Computed values

Compound & Space group & Case & Method & Remark & Computed band gap E$_g$ [eV] & measured \\
\hline
rhombohedral Br$_6$KNa$_2$V & R3, No. 146 & - & HSE06 & - & 2.74 & - \\
orthorhombic C$_6$H$_6$O$_6$U & Pnnm, No. 58 & - & HSE06 & - & 4.01 & - \\
orthorhombic digallium pentatelluride & Cmc2$_1$, No. 36 & -0.8% uniaxial strain along [100] & r2SCANh & - & 1.45 & Ga2Te5 (I4/m): smallest direct gap = 1.36 eV (film, optical absorption corrected for scattering) \\
rhombohedral GdS$_2$Tl & R$\bar{3}$m, No. 166 & - & r2SCAN+rVV10 & - & 1.83 & - \\
tetragonal CSnTi$_3$ (100) surface & P4/mbm, No. 127 & 11.8 Å film & r2SCAN & - & 0.00 & - \\
orthorhombic GeMn$_4$Si$_3$Sr$_2$ & Amm2, No. 38 & at 8 GPa & HSE06 & - & 0.00 & - \\
rhombohedral C$_2$SSeY$_4$ & R3m, No. 160 & 1 + 1 superlattice & mTASK & - & 1.23 & - \\
NiTi6N4 & Cmcm & - & HSE06 & - & 0.00 & - \\
rhombohedral AgBiCaTe$_3$ & R3m, No. 160 & - & HSE06 & - & 1.04 & - \\
monoclinic tin(II) phenylphosphonate & Cc, No. 9 & - & HSE06 & - & 4.58 & - \\
orthorhombic SeSi$_2$ & Cmcm, No. 63 & - & r2SCAN+rVV10 & - & 0.00 & - \\
orthorhombic tantalum pentoxide & Pmmn, No. 59 & +1% uniaxial strain along [100] & LC-ωPBE & - & 8.93 & unstrained Ta2O5 (phase not stated): band gap = 4.0 eV (approximate) \\
cubic IrV & Pm$\bar{3}$m, No. 221 & - & SCAN & - & 0.00 & - \\
Ho10Pb4C3 & I4/mmm & - & r2SCAN & 4f levels left out & 0.00 & - \\
TaTi3C4 & Pm-3m & - & r2SCAN+SOC & - & 0.00 & - \\
Ag2CuSn9 & C2/m & on the lattice of Ag2CuIn9 & HISS+SOC & - & 0.00 & - \\
rhombohedral AtLi$_2$O$_6$Y & R$\bar{3}$, No. 148 & - & HSE06 & - & 3.03 & - \\
tetragonal CaIr$_2$PbSi & I4mm, No. 107 & - & PBEsol & - & 0.00 & - \\
cubic Fe$_2$NbSi & Fm$\bar{3}$m, No. 225 & - & PBEsol+SOC & - & 0.00 & - \\
monoclinic praseodymium aluminum borate & C2/c, No. 15 & - & HSE06 & 4f levels left out & 6.83 & - \\
hexagonal Hf$_3$In$_3$Zr & P6$_3$/m, No. 176 & - & PBEsol & - & 0.00 & - \\
Ba2CuAgSb2 & P-6m2 & +2% uniaxial strain along [11-20] & HSE06 & - & 0.39 & - \\
orthorhombic BaCrN$_4$Pu$_2$ & Cmcm, No. 63 & - & r2SCAN & - & 0.00 & - \\
monoclinic Al$_7$InN$_8$ & Cm, No. 8 & - & HSE06 & - & 4.57 & - \\